Within PBE+D3(BJ), a two-dimensional (2D) nanosheet of matlockite-type bismuth oxychloride (3L) is found to have an energy of cleavage of 0.4 J m-2.

Within r2SCAN+rVV10, Y$_2$ThSe$_4$ in Cmmm is found to have an E$_f$ of -2.0 eV/atom.

Within HSE06+D3, zirconium triselenide in P2$_1$/m is found to have a volume of 22 Å³/atom. Measurements on it find a volume of 23.74 Å³/atom (diffraction).

Rb$_2$CuC$_3$ in R3m was studied in HSE06, where its net magnetization equals 0.0 μB per atom.

CoNi$_2$B$_2$ in C2/m was studied in r2SCAN, where its calculated density equals 7.83 g cm⁻³, its energy above the convex hull of competing phases equals 47 meV atom⁻¹, its cohesive energy equals 5.52 eV/atom and its density of states at the Fermi energy equals 0.47 per eV per atom.

Within r2SCAN, copper(II) selenide in P4/nmm is found to have a theoretical E$_g$ of 0.0 eV.

K$_2$SnWO$_6$ in Fm$\bar{3}$m was studied in r2SCAN, where its E$_f$ equals -2.2 eV/atom.

Within HSE06, La$_3$Ag$_3$Bi$_4$ in I$\bar{4}$3d is found to have a theoretical smallest direct gap of 0.92 eV.